Computed values

Q: What does r2SCAN give for K₂RuS₂ (space group No. 71)?
A: The atomic volume is 25 Å3/atom.

Q: What does HSE06 give for LiBrO₃ (space group No. 173)?
A: The calculated bandgap energy is 6.2 eV.

Task: estimate the r2SCAN+D3(BJ) result for HgPbF6 (space group P4/mmm) (on the lattice of HgGeF6).
Answer: mean nearest-neighbour distance 2.048 Å and Pb-site bond length averaged over the 2 nearest neighbours 2.048 Å

Task: estimate the r2SCAN result for NiBeSi (space group No. 129).
Answer: density ρ 5.02 g/cm³, cohesive energy of the solid 4.56 eV per atom and electronic DOS g(EF) 0.282 per eV per atom

Q: What does PBE give for Zn₃STe₂ (space group No. 119) (remark: without LO-TO splitting)?
A: The highest Γ-point phonon frequency is 244 cm⁻¹.

Task: estimate the PBE result for Li5SiN3 (space group C2/m).
Answer: density ρ 2.14 g/cm³ and cohesive energy of the solid 3.93 eV per atom
When Li5SiN3 (cubic, Ia-3) is measured, the density is 2.23 g/cm³.

Q: What does PBEsol give for the (112̄0) face of RuIr (space group No. 187) (6.8 Å thick)?
A: The mean nearest-neighbour distance is 2.578 Å, the separation of the film's two opposite outermost atomic planes is 5.152 Å and the shortest interatomic distance d_min is 2.573 Å.

Q: What does PBEsol give for wurtzite ZnS (space group No. 186) (-3% biaxial (112̄0) strain at constant perpendicular cell length)?
A: The mean nearest-neighbour distance is 2.269 Å, the shortest Zn–neighbor distance in the first coordination shell is 2.269 Å and the maximum first-shell bond length around zinc is 2.274 Å.

Task: estimate the RPBE result for ZnO (space group F-43m) (+2.25% biaxial strain in the (001) plane, other dimensions held).
Answer: E_strained − E_unstrained 9.171 meV per atom and mean in-plane stress σ∥ (positive = tensile) 5.051 GPa

Q: What does PET-OMat-S (machine-learned potential) give for Pd₂In₃ (space group No. 164)?
A: The atomic volume is 21 Å3/atom.

Task: estimate the r2SCAN result for PbZr₂GeO₈ (space group No. 121).
Answer: magnetic moment per atom 0.0 μB/atom

Q: What does SevenNet-l3i5+D3(BJ) (machine-learned potential) give for a 2D sheet of HfSSe (space group No. 164) (3 monolayers)?
A: The cleaving energy is 0.4 J m⁻².

Q: What does PBEsol give for calcite-type ZnCO₃?
A: The elastic stiffness coefficient c33 is 156.5 GPa, the elastic stiffness coefficient c44 is 42.65 GPa, the Poisson's ratio (Hill) is 0.317, the polycrystalline longitudinal sound velocity is 6.769 km/s, the aggregate shear-wave velocity VS is 3.502 km/s and the Debye temperature ΘD from the average sound velocity is 554.3 K.

Q: What does r2SCAN give for Ga₂Al₄Si₅P₅ (space group No. 115)?
A: The calculated bandgap energy is 0.0 eV.

Task: estimate the optB88-vdW result for CaC₂ (space group No. 139) (biaxially strained by +2.4% in the (100) plane).
Answer: atomic volume 16 Å3/atom
In experiments on unstrained CaC2 (P-1), the volume is 16.32 Å³/atom (diffraction).

Task: estimate the LDA against the same mixture result for Li₂TmTl₅ (space group No. 123) (compare: mixture).
Answer: LDA energy relative to the mixture of competing phases 12 meV per atom

Task: estimate the r2SCAN result for the (113) face of AcPt₂Si₂ (space group No. 12).
Answer: E_surf 1.2 J m⁻²

Task: estimate the r2SCAN result for Na₂Sm₃Hg₂Tl₂ (space group No. 139).
Answer: atomic volume 28 Å3/atom

Task: estimate the r2SCAN result for NaAgS (space group P4/nmm).
Answer: atomic volume 20 Å3/atom

Task: estimate the r2SCAN result for GaAs containing 10^17.65 Zn atoms/cm³, grown at 800 °C and anion richness 1 (0 = anion-poor, 1 = anion-rich) (remark: in holes, at the solubility limit).
Answer: log10 of the doping limit per cubic centimeter 20.22

Task: estimate the r2SCAN+rVV10 result for BaSrBiS₄ (space group No. 4).
Answer: heat of formation -1.5 eV per atom

Task: estimate the r2SCAN result for NpAsSe (space group No. 11).
Answer: highest magnetic moment on any atom 3.68 Bohr magnetons, magnetization 0.00 T and magnitude of the spin polarisation of the Fermi-level density of states 0.0 %

Q: What does r2SCAN+D4 give for AgBiSbTe4 (space group R3m)?
A: The density ρ is 7.36 g/cm³ and the electronic DOS g(EF) is 0.53 per eV per atom.

Q: What does r2SCAN give for K3NaMo2O8 (space group C2/c)?
A: The calculated bandgap energy is 4.9 eV.

Q: What does r2SCAN+rVV10 give for Ba₂CaAs₂ (space group No. 156)?
A: The atomic volume is 36 Å3/atom.

Q: What does r2SCAN give for BaSr₂SnSe₄ (space group No. 123)?
A: The density ρ is 4.90 g/cm³, the energy relative to the most stable decomposition products is 63 meV per atom and the cohesive energy of the solid is 4.23 eV per atom.

Task: estimate the r2SCAN+rVV10 result for TlAgHg2S4 (space group I-4).
Answer: atomic volume 25 Å3/atom

Task: estimate the r2SCAN result for MgZrTeO₆ (space group No. 149).
Answer: density ρ 5.19 g/cm³ and cohesive energy of the solid 5.27 eV per atom

Q: What does rev-vdW-DF2 give for PbI₂ (space group No. 137)?
A: The density ρ is 6.15 g/cm³ and the energy relative to the most stable decomposition products is 102 meV per atom.
In the lab, PbI2 (P-3m1) shows a density of 6.2 g/cm³ (300 K).

Task: estimate the PBE+D3(BJ) result for a 2D sheet of SnO (space group No. 31) (layer number N = 1).
Answer: cleaving energy 0.4 J m⁻²

Q: What does PBEsol give for RbAu (space group No. 63) (wavelength: 633, thickness: 10)?
A: The R(633 nm) is 30 %, the quasi-static Q_LSPR (−ε1/ε2) at 633 nm is 0.00, the L* is 63, the a* is -1, the b* is -2 and the CIELAB chroma C*ab is 2.

Q: What does MACE-MPA-0 (machine-learned potential) give for tetragonal YC2 (space group I4/mmm) (+1.5% shear strain between [001] and [100])?
A: The E_strained − E_unstrained is 0.076 meV per atom and the shear component of the stress tensor is 0.115 GPa.